First-principles data

DFT-PBEsol run on Li1 Pt2 Y1 (Fm-3m, cubic), wavelength: 633, thickness: 10 finished: yellowness b* = 15, chroma C* = 15, share of sunlight that a flat surface absorbs = 29 %, transmittance of daylight through a film 10 nm thick = 39 %, width of the hyperbolic range of photon energy = 0.00 eV, contrast of the reflectance between polarisations at 633 nm = 0 points
PBEsol with the coupling to phonons run on Bi2 Na1 Sn2 (R-3m, rhombohedral) finished: Sommerfeld coefficient γ = 10.12 mJ/(mol K²)
PBE0 run on cubic perovskite CsCdCl3, 0.5 GPa finished: calculated smallest direct gap = 4.138 eV [lab value: CsCdCl3 (P63/mmc) at ambient pressure: optical gap = 4.75 eV (optical absorption)]
r2SCAN, from the optical spectrum run on As1 Pd1 (Fm-3m, cubic) finished: plasma energy of the free electrons = 9.02 eV
DFT (r2SCAN) run on NaLiMnO2 (P-4m2) finished: net moment = 0.00 μB per atom
DFT (r2SCAN) run on cubic YHO (F-43m) finished: energy of formation = -2.50 eV per atom
DFT-PBE run on Ca4 Gd2 Mg3 (I4/mmm, tetragonal) finished: density = 3.01 g/cm³, energy above competing phases = 9 meV/atom, cohesive energy = 2.22 eV/atom, states at Fermi level = 1.25 per eV per atom
MEAM (force field) run on Li1 Mg7 (P-6m2, hexagonal) finished: volume = 22.8 Å³ per atom
r2SCAN+rVV10 run on MgPdSe (F-43m) finished: energy of formation = -0.71 eV per atom
r2SCAN+rVV10 run on S3 Se1 Ta1 W1 (Pm, monoclinic) finished: density = 7.70 g/cm³, energy above competing phases = 11 meV/atom, cohesive energy = 5.76 eV/atom, states at Fermi level = 0.34 per eV per atom
DFT (r2SCAN) run on Ba1 Ga2 Ge2 O8 (C2/c, monoclinic) finished: energy of formation = -2.20 eV per atom
hybrid DFT (HSE06) run on Li1 S8 Sb5 (P-1, triclinic) finished: calculated band gap with spin-orbit coupling = 1.80 eV
DFT (r2SCAN) run on Cr2TeSeBr (Pnma) finished: calculated band gap = 0.06 eV
r2SCAN+rVV10 run on S1 Se1 Zr1 (P-3m1, trigonal) finished: energy of formation = -1.68 eV per atom
DFT-PBEsol run on C15 HfZn2, zirconium replacing hafnium (Zr_{Hf}), 1 out of 8 (remark: doubtful) finished: density of states within about 0.4 eV of the Fermi level = 0.890 states/eV per atom
DFT-PBEsol run on C1 O6 Si2 (C2, monoclinic), boron replacing carbon (B_{C}), 1 out of 6 finished: lattice constant a = 7.616 Å, lattice constant b = 4.852 Å, lattice constant c = 5.091 Å, mean distance from the doped site to its 4 nearest neighbours = 1.452 Å, change in volume per atom = 1.228 %
GFN1-xTB (tight binding) run on In1 P1, under biaxial strain of +1.5% in the (111) plane finished: volume = 27.1 Å³ per atom [lab value: unstrained In1 P1 (F-43m): volume = 25.03 Å³/atom (diffraction)]
DFT (r2SCAN) run on F6 Ga3 Li1 O2 (P-3m1, trigonal) finished: net moment = 0.00 μB per atom
DFT (r2SCAN) run on Cu1 F5 Mn1 (C2/c, monoclinic) finished: largest atomic moment = 3.15 μB, magnetisation = 0.40 T, size of the spin polarisation at Fermi level = 100 %, lead of parallel spins over the best other order = -70.3 meV per magnetic atom
DFT (r2SCAN) run on N3 W1 Y1 (R3c, rhombohedral) finished: density = 8.55 g/cm³, energy above competing phases = 32 meV/atom, cohesive energy = 6.47 eV/atom
DFT-PBEsol run on body-centered cubic Na finished: highest zone-centre vibration of the computed cell = 126.3 cm⁻¹, Poisson's ratio (Hill average) = 0.341 [lab value: Poisson's ratio = 0.34]
VASP (PBEsol with hybrid band edges) run on 10^15.8 cm⁻³ Ti-doped MoSe2 from growth at 1100 °C and anion share 0.7 finished: supersaturation = -1.12 eV
hybrid DFT (HSE06) run on Cs2 Pb3 S4 (C2/c, monoclinic) finished: calculated least direct gap = 2.20 eV
r2SCAN+rVV10 run on Mg5N2TeCl2 (I4/mmm) finished: density = 3.30 g/cm³, cohesive energy = 3.65 eV/atom